Compound & Space group & Case & Theory & Remark & Result & experiment \\
\hline
zinc-blende ZnTe(110)/chalcopyrite AgAlTe$_{2}$(110) & - & - & HSE06 & not checked against measurements & VBO (ZnTe relative to AgAlTe$_{2}$) -0.01 eV; CBO (ZnTe relative to AgAlTe$_{2}$) 0.06 eV & - \\
cubic Ru$_{3}$Sn$_{7}$ & Im$\bar{3}$m, #229 & - & r²SCAN & - & compression modulus 120 GPa & bulk modulus 118.1 GPa (powder, synchrotron X-ray diffraction in a diamond anvil cell below 8 GPa) \\
triclinic CaTa$_{4}$O$_{10}$ & P1, #1 & - & Boltzmann equation in r2SCAN & - & off-diagonal share of κ$_{lat}$ at 300 K with the r2SCAN meta-GGA 8.73 %; anisotropy factor κ$_{lat}$(max)/κ$_{lat}$(min) at T = 300 K from the BTE with the r2SCAN meta-GGA 1.26; minimum over directions of the lattice thermal conductivity κ$_{l}$ at 300 K from r2SCAN Boltzmann transport 3.92 W m⁻¹ K⁻¹; average frequency-normalised phonon broadening at 300 K at the r2SCAN level 2.0 %; average κ$_{L}$ at 300 K (BTE, r2SCAN) 4.48 W m⁻¹ K⁻¹ & - \\
trigonal HfAl$_{4}$C$_{4}$ & P$\bar{3}$m1, #164 & - & r²SCAN & - & real part of the relative permittivity at 633 nm 9.8; imaginary part of the dielectric constant at a wavelength of 633 nm 7.7 & - \\
tetragonal Sc$_{3}$Pd$_{2}$Al & P4/mmm, #123 & - & r²SCAN & - & unscreened Drude ħω_p 4.59 eV; lowest of the three principal unscreened plasma energies 3.40 eV; lowest plasmon energy 12.14 eV; negative of the ratio of the real to the imaginary part of the permittivity at 633 nm 0.27; solar absorptance α$_{s}$ (opaque) 42 %; visible light transmittance of a 10 nm film 36 % & - \\
hexagonal Sr$_{5}$(PO$_{4}$)$_{3}$F (S-FAP) & P6$_{3}$/m, #176 & hole-type charge carriers & r2SCAN with spin–orbit coupling & The holes are so heavy that they may hop rather than move in bands, which the calculation assumes & maximum PF/τ at 300 K 4.6 ×10¹⁰ W/(m K² s); maximum PF/τ at 600 K 5.2 ×10¹⁰ W/(m K² s); maximum PF/τ at 900 K 4.8 ×10¹⁰ W/(m K² s) & - \\
orthorhombic TlFeF$_{3}$ & Cmmm, #65 & - & HSE06 & - & calculated VBM–CBM gap 3.0 eV & - \\
tetragonal MoPt$_{4}$ & I4/mmm, #139 & Ag dopant on a Pt site (next to 12 Pt), 12.5% Ag & HSE06 & - & near-Fermi-level density of states (DOS, window half-width ≈ 0.4 eV) 0.629 states/eV per atom & - \\